First-principles data

Crystal & Symmetry & Method & Remark & Result & experiment \\
\hline
YbZn₂ & Imma, orthorhombic & DFT-r2SCAN & - & 44 component of the elastic stiffness tensor in Voigt notation 27.2 GPa; 55 component of the elastic stiffness tensor in Voigt notation 31.3 GPa; 66 component of the elastic stiffness tensor in Voigt notation 23.0 GPa & - \\
dicalcium silicate & P2₁/m, monoclinic & DFT-r2SCAN & - & 44 component of the elastic stiffness tensor in Voigt notation 25.0 GPa; 55 component of the elastic stiffness tensor in Voigt notation 54.6 GPa; 66 component of the elastic stiffness tensor in Voigt notation 18.6 GPa; 15 component of the elastic stiffness tensor in Voigt notation -33.6 GPa; 25 component of the elastic stiffness tensor in Voigt notation -0.1 GPa; 35 component of the elastic stiffness tensor in Voigt notation -15.6 GPa & - \\
CsBe₂F₅ & P4₁32, cubic & DFT-r2SCAN & - & 11 component of the elastic stiffness tensor in Voigt notation 34.4 GPa; 12 component of the elastic stiffness tensor in Voigt notation 20.9 GPa; 44 component of the elastic stiffness tensor in Voigt notation 14.0 GPa & - \\
Sc₂Mg₃Cu₂ & Cmmm, orthorhombic & DFT-r2SCAN & elastically unstable & 11 component of the elastic stiffness tensor in Voigt notation 87.1 GPa; 12 component of the elastic stiffness tensor in Voigt notation 52.8 GPa; 13 component of the elastic stiffness tensor in Voigt notation 53.3 GPa; 22 component of the elastic stiffness tensor in Voigt notation 97.9 GPa; 23 component of the elastic stiffness tensor in Voigt notation 18.2 GPa; 33 component of the elastic stiffness tensor in Voigt notation 78.9 GPa & - \\
La₄Ag₂InAl & R-3m, rhombohedral & DFT-r2SCAN & - & 11 component of the elastic stiffness tensor in Voigt notation 76.8 GPa; 12 component of the elastic stiffness tensor in Voigt notation 40.8 GPa; 13 component of the elastic stiffness tensor in Voigt notation 33.1 GPa; 33 component of the elastic stiffness tensor in Voigt notation 84.0 GPa; 44 component of the elastic stiffness tensor in Voigt notation 14.0 GPa; 14 component of the elastic stiffness tensor in Voigt notation -5.8 GPa & - \\
Ni₃RhGa₄ & R3, rhombohedral & DFT-r2SCAN & - & 15 component of the elastic stiffness tensor in Voigt notation -0.7 GPa & - \\
TaZn₃Ga₃ & R-3m, rhombohedral & DFT-r2SCAN & - & 11 component of the elastic stiffness tensor in Voigt notation 229 GPa; 12 component of the elastic stiffness tensor in Voigt notation 68.9 GPa; 13 component of the elastic stiffness tensor in Voigt notation 50.9 GPa; 33 component of the elastic stiffness tensor in Voigt notation 199 GPa; 44 component of the elastic stiffness tensor in Voigt notation 54.0 GPa; 14 component of the elastic stiffness tensor in Voigt notation 12.5 GPa & - \\
C₈H₁₂I₂ & C2/c, monoclinic & r²SCAN+rVV10 & - & 11 component of the elastic stiffness tensor in Voigt notation 17.9 GPa; 12 component of the elastic stiffness tensor in Voigt notation 5.7 GPa; 13 component of the elastic stiffness tensor in Voigt notation 3.9 GPa; 22 component of the elastic stiffness tensor in Voigt notation 13.2 GPa; 23 component of the elastic stiffness tensor in Voigt notation 5.3 GPa; 33 component of the elastic stiffness tensor in Voigt notation 19.2 GPa & - \\
MgSiP2 & Pna21 & DFT-r2SCAN & - & 44 component of the elastic stiffness tensor in Voigt notation 39.0 GPa; 55 component of the elastic stiffness tensor in Voigt notation 27.5 GPa; 66 component of the elastic stiffness tensor in Voigt notation 43.9 GPa & - \\
CuC₃N₃H₄Cl & P-1, triclinic & r²SCAN+rVV10 & - & 45 component of the elastic stiffness tensor in Voigt notation 1.9 GPa; 46 component of the elastic stiffness tensor in Voigt notation -3.1 GPa; 56 component of the elastic stiffness tensor in Voigt notation 3.8 GPa & - \\
HfV₂Mo & Immm, orthorhombic & DFT-r2SCAN & - & 11 component of the elastic stiffness tensor in Voigt notation 206 GPa; 12 component of the elastic stiffness tensor in Voigt notation 68.5 GPa; 13 component of the elastic stiffness tensor in Voigt notation 88.3 GPa; 22 component of the elastic stiffness tensor in Voigt notation 221 GPa; 23 component of the elastic stiffness tensor in Voigt notation 92.9 GPa; 33 component of the elastic stiffness tensor in Voigt notation 223 GPa & - \\
CaTa2O6 & P42/mnm & DFT-r2SCAN & - & 11 component of the elastic stiffness tensor in Voigt notation 248 GPa; 12 component of the elastic stiffness tensor in Voigt notation 169 GPa; 13 component of the elastic stiffness tensor in Voigt notation 119 GPa; 33 component of the elastic stiffness tensor in Voigt notation 413 GPa; 44 component of the elastic stiffness tensor in Voigt notation 57.3 GPa; 66 component of the elastic stiffness tensor in Voigt notation 197 GPa & - \\
potassium hexanitroruthenate(II) & R-3, rhombohedral & DFT-r2SCAN & - & 11 component of the elastic stiffness tensor in Voigt notation 37.2 GPa; 12 component of the elastic stiffness tensor in Voigt notation 11.2 GPa; 13 component of the elastic stiffness tensor in Voigt notation 12.4 GPa; 33 component of the elastic stiffness tensor in Voigt notation 32.3 GPa; 44 component of the elastic stiffness tensor in Voigt notation 11.9 GPa; 14 component of the elastic stiffness tensor in Voigt notation 2.3 GPa & - \\
demicheleite-(Cl) (BiSCl) & Pnma & r²SCAN+rVV10 & - & 11 component of the elastic stiffness tensor in Voigt notation 36.4 GPa; 12 component of the elastic stiffness tensor in Voigt notation 17.5 GPa; 13 component of the elastic stiffness tensor in Voigt notation 21.9 GPa; 22 component of the elastic stiffness tensor in Voigt notation 72.3 GPa; 23 component of the elastic stiffness tensor in Voigt notation 19.0 GPa; 33 component of the elastic stiffness tensor in Voigt notation 25.6 GPa & - \\
C₁₈H₂₀Li₂O₁₂ & P-1, triclinic & r²SCAN+rVV10 & - & 11 component of the elastic stiffness tensor in Voigt notation 38.6 GPa; 12 component of the elastic stiffness tensor in Voigt notation 15.8 GPa; 13 component of the elastic stiffness tensor in Voigt notation 15.4 GPa; 22 component of the elastic stiffness tensor in Voigt notation 22.2 GPa; 23 component of the elastic stiffness tensor in Voigt notation 12.6 GPa; 33 component of the elastic stiffness tensor in Voigt notation 45.0 GPa & - \\
Cu₃Ag & C2/m, monoclinic & DFT-r2SCAN & - & 44 component of the elastic stiffness tensor in Voigt notation 43.4 GPa; 55 component of the elastic stiffness tensor in Voigt notation 59.8 GPa; 66 component of the elastic stiffness tensor in Voigt notation 73.9 GPa; 15 component of the elastic stiffness tensor in Voigt notation 34.0 GPa; 25 component of the elastic stiffness tensor in Voigt notation -6.5 GPa; 35 component of the elastic stiffness tensor in Voigt notation -31.3 GPa & - \\
Sr₆TeSe₂S₃ & C2/m, monoclinic & r²SCAN+rVV10 & - & 44 component of the elastic stiffness tensor in Voigt notation 46.6 GPa; 55 component of the elastic stiffness tensor in Voigt notation 27.0 GPa; 66 component of the elastic stiffness tensor in Voigt notation 25.0 GPa; 15 component of the elastic stiffness tensor in Voigt notation 10.0 GPa; 25 component of the elastic stiffness tensor in Voigt notation -5.3 GPa; 35 component of the elastic stiffness tensor in Voigt notation -4.8 GPa & - \\
BaAuSe₃ & P2₁/m, monoclinic & r²SCAN+rVV10 & elastically unstable & 11 component of the elastic stiffness tensor in Voigt notation 45.0 GPa; 12 component of the elastic stiffness tensor in Voigt notation 13.5 GPa; 13 component of the elastic stiffness tensor in Voigt notation 9.4 GPa; 22 component of the elastic stiffness tensor in Voigt notation 75.4 GPa; 23 component of the elastic stiffness tensor in Voigt notation 12.1 GPa; 33 component of the elastic stiffness tensor in Voigt notation 32.3 GPa & - \\
Cs2SiS3 & C2/m & r²SCAN+rVV10 & - & 44 component of the elastic stiffness tensor in Voigt notation 6.3 GPa; 55 component of the elastic stiffness tensor in Voigt notation 11.5 GPa; 66 component of the elastic stiffness tensor in Voigt notation 2.9 GPa; 15 component of the elastic stiffness tensor in Voigt notation 7.1 GPa; 25 component of the elastic stiffness tensor in Voigt notation 0.1 GPa; 35 component of the elastic stiffness tensor in Voigt notation 0.1 GPa & - \\
Ni₂Au₃Zn₄ & C2/m, monoclinic & DFT-r2SCAN & - & 44 component of the elastic stiffness tensor in Voigt notation 69.6 GPa; 55 component of the elastic stiffness tensor in Voigt notation 33.4 GPa; 66 component of the elastic stiffness tensor in Voigt notation 58.7 GPa; 15 component of the elastic stiffness tensor in Voigt notation 11.2 GPa; 25 component of the elastic stiffness tensor in Voigt notation 0.9 GPa; 35 component of the elastic stiffness tensor in Voigt notation -6.1 GPa & - \\
FePt₅Bi & P4/mmm, tetragonal & DFT-r2SCAN & - & 11 component of the elastic stiffness tensor in Voigt notation 234 GPa; 12 component of the elastic stiffness tensor in Voigt notation 151 GPa; 13 component of the elastic stiffness tensor in Voigt notation 142 GPa; 33 component of the elastic stiffness tensor in Voigt notation 215 GPa; 44 component of the elastic stiffness tensor in Voigt notation 46.4 GPa; 66 component of the elastic stiffness tensor in Voigt notation 104 GPa & - \\
MgIr₄Zn₂Ga & P4/mmm, tetragonal & DFT-r2SCAN & - & 11 component of the elastic stiffness tensor in Voigt notation 367 GPa; 12 component of the elastic stiffness tensor in Voigt notation 120 GPa; 13 component of the elastic stiffness tensor in Voigt notation 160 GPa; 33 component of the elastic stiffness tensor in Voigt notation 308 GPa; 44 component of the elastic stiffness tensor in Voigt notation 124 GPa; 66 component of the elastic stiffness tensor in Voigt notation 80.6 GPa & - \\
Sr₂RhPd₃Ga₄ & P-4m2, tetragonal & DFT-r2SCAN & - & 11 component of the elastic stiffness tensor in Voigt notation 126 GPa; 12 component of the elastic stiffness tensor in Voigt notation 69.0 GPa; 13 component of the elastic stiffness tensor in Voigt notation 80.1 GPa; 33 component of the elastic stiffness tensor in Voigt notation 115 GPa; 44 component of the elastic stiffness tensor in Voigt notation 36.7 GPa; 66 component of the elastic stiffness tensor in Voigt notation 31.0 GPa & - \\
AlB2-type zirconium diboride & P6/mmm, hexagonal & DFT-r2SCAN & - & 11 component of the elastic stiffness tensor in Voigt notation 577 GPa; 12 component of the elastic stiffness tensor in Voigt notation 55.4 GPa; 13 component of the elastic stiffness tensor in Voigt notation 122 GPa; 33 component of the elastic stiffness tensor in Voigt notation 441 GPa; 44 component of the elastic stiffness tensor in Voigt notation 256 GPa & C11 568 GPa (hexagonal), C12 57 GPa (hexagonal), C13 120.5 GPa (single crystal, 300 K), C33 436 GPa (hexagonal), C44 248 GPa (hexagonal) \\
C16H20S2Si2 & P21/c & r²SCAN+rVV10 & - & 44 component of the elastic stiffness tensor in Voigt notation 6.0 GPa; 55 component of the elastic stiffness tensor in Voigt notation 7.6 GPa; 66 component of the elastic stiffness tensor in Voigt notation 9.7 GPa; 15 component of the elastic stiffness tensor in Voigt notation -5.8 GPa; 25 component of the elastic stiffness tensor in Voigt notation 0.5 GPa; 35 component of the elastic stiffness tensor in Voigt notation 1.3 GPa & - \\
Y₈Cu₂S & C2/m, monoclinic & DFT-r2SCAN & - & 44 component of the elastic stiffness tensor in Voigt notation 42.3 GPa; 55 component of the elastic stiffness tensor in Voigt notation 17.8 GPa; 66 component of the elastic stiffness tensor in Voigt notation 25.8 GPa; 15 component of the elastic stiffness tensor in Voigt notation 0.4 GPa; 25 component of the elastic stiffness tensor in Voigt notation -1.4 GPa; 35 component of the elastic stiffness tensor in Voigt notation -1.5 GPa & - \\
Ti₅Sn₂N₃ & R-3m, rhombohedral & DFT-r2SCAN & - & 11 component of the elastic stiffness tensor in Voigt notation 260 GPa; 12 component of the elastic stiffness tensor in Voigt notation 77.9 GPa; 13 component of the elastic stiffness tensor in Voigt notation 135 GPa; 33 component of the elastic stiffness tensor in Voigt notation 292 GPa; 44 component of the elastic stiffness tensor in Voigt notation 99.9 GPa; 14 component of the elastic stiffness tensor in Voigt notation -2.4 GPa & - \\
Mo₄Al & I4/m, tetragonal & DFT-r2SCAN & - & 16 component of the elastic stiffness tensor in Voigt notation 7.1 GPa & - \\
NiMn2SnO6 & P1 & r²SCAN+U & - & 11 component of the elastic stiffness tensor in Voigt notation 305 GPa; 12 component of the elastic stiffness tensor in Voigt notation 149 GPa; 13 component of the elastic stiffness tensor in Voigt notation 120 GPa; 22 component of the elastic stiffness tensor in Voigt notation 287 GPa; 23 component of the elastic stiffness tensor in Voigt notation 126 GPa; 33 component of the elastic stiffness tensor in Voigt notation 270 GPa & - \\
Co2AlSi & Fm-3m & DFT-r2SCAN & - & 11 component of the elastic stiffness tensor in Voigt notation 348 GPa; 12 component of the elastic stiffness tensor in Voigt notation 159 GPa; 44 component of the elastic stiffness tensor in Voigt notation 146 GPa & - \\
Ag3Mg2RuO6 & C2/m & DFT-r2SCAN & elastically unstable & 46 component of the elastic stiffness tensor in Voigt notation 15.8 GPa & - \\
rhombohedral C60 polymer (carbon) & - & r²SCAN+rVV10 & - & 11 component of the elastic stiffness tensor in Voigt notation 267 GPa; 12 component of the elastic stiffness tensor in Voigt notation 8.7 GPa; 13 component of the elastic stiffness tensor in Voigt notation 17.7 GPa; 33 component of the elastic stiffness tensor in Voigt notation 42.4 GPa; 44 component of the elastic stiffness tensor in Voigt notation 8.2 GPa; 14 component of the elastic stiffness tensor in Voigt notation 1.7 GPa & - \\